Task: estimate the RPA@r2SCAN result for tetragonal CsLi$_{2}$F$_{3}$ [I4/mmm].
Answer: ΔH$_{f}$ -3.0 eV/atom

Task: estimate the r2SCAN meta-GGA result for tetragonal MgHf$_{2}$Mn [P4/mmm].
Answer: ΔH$_{f}$ 0.1 eV/atom

Q: What does r2SCAN meta-GGA give for CaBe2Ge2-type GdIr$_{2}$Si$_{2}$?
A: The interband ε$_{2}$ at 3 eV is 12 and the interband ε$_{2}$ at 5 eV is 8.6.

Task: estimate the r2SCAN meta-GGA result for tetragonal YHf$_{2}$Rh$_{3}$ [P4/mmm].
Answer: compression modulus 149 GPa

Q: What does HSE06 hybrid DFT give for rhombohedral CsNpCl$_{6}$ [R-3m]?
A: The calculated min. direct gap is 2.76 eV.

Task: estimate the r2SCAN meta-GGA result for tetragonal Y$_{12}$In$_{3}$Al [P4/mmm].
Answer: calculated bandgap 0.0 eV

Task: estimate the r2SCAN meta-GGA result for tetragonal GdNiBC [P4/nmm].
Answer: reflectivity at 450 nm 45 %, reflectivity at 550 nm 49 %, reflectivity at 633 nm 48 % and reflectivity at 650 nm 47 %

Task: estimate the r2SCAN with HSE06 band edges result for the point defect $\mathrm{Va_{Na}}$ in monoclinic NaCaSiO$_{3}$(OH) [P2$_{1}$] (remark: further charges may be stable).
Answer: PL FWHM (300 K, electron capture, initial charge 0) 1.03 eV

Task: estimate the r2SCAN+rVV10 result for P42/mnm Bi2MgO6(100) on R-3c Ga2O3(10-11).
Answer: work of separation W$_{sep}$ 1.31 J/m², minimum interfacial distance 1.99 Å and interface dipole (ID) -0.624 eV

Task: estimate the HSE06 hybrid DFT result for the point defect $\mathrm{As_{i}}$ in hexagonal La$_{2}$O$_{3}$ [P-3m1].
Answer: (+3/+5) transition level above the valence band 1.21 eV, (+3/+5) transition level below the conduction band 4.07 eV, (-1/+3) transition level above the valence band 2.92 eV, (-1/+3) transition level below the conduction band 2.36 eV, (-3/-1) transition level above the valence band 3.63 eV and (-3/-1) transition level below the conduction band 1.65 eV

Q: What does HSE06 hybrid DFT give for triclinic ZnTl$_{3}$AsSe$_{4}$ [P1] (using the ZnIn$_{3}$AsSe$_{4}$ cell parameters)?
A: The calculated minimum direct band gap is 0.742 eV.

As measured, CuAu (P4/mmm) has a volume of 14.39 Å³/atom (diffraction).
Q: What does r2SCAN meta-GGA give for hexagonal CuAu [P6/mmm]?
A: The V/N is 16 Å³/atom.

Task: estimate the HSE06 hybrid DFT result for trigonal Ba$_{3}$MnSb$_{2}$O$_{6}$ [P-3m1].
Answer: calculated bandgap 0.0 eV

Q: What does r2SCAN meta-GGA give for orthorhombic MgNiIn [Fddd]?
A: The average QTAIM charge of Mg is 1.49 e, the average QTAIM charge of Ni is -1.34 e and the average QTAIM charge of In is -0.15 e.

Q: What does r2SCAN + spin-orbit coupling give for orthorhombic CuGeIrS$_{4}$ [Imma] (remark: The undoped crystal's own electrons and holes change the coefficient by 10 μV/K or more up to 10¹⁹ per cm³ at 900 K, and the second set's often at heavier doping and lower temperature too. Those values, of which some even have their sign reversed, hang on the gap, and on giving electrons and holes the same relaxation time. r2SCAN usually makes a gap too narrow. HSE06 gives these bands a gap of 1.37 eV)?
A: The S$_{undoped}$(600 K) with DOS scattering is -595 μV K⁻¹ and the S$_{undoped}$(900 K) with DOS scattering is -426 μV K⁻¹.

Experimentally, GaS (P63/mmc) has a volume of 21.57 Å³/atom (diffraction).
Q: What does r2SCAN+D3(BJ) give for GaS [R3m]?
A: The V/N is 21 Å³/atom.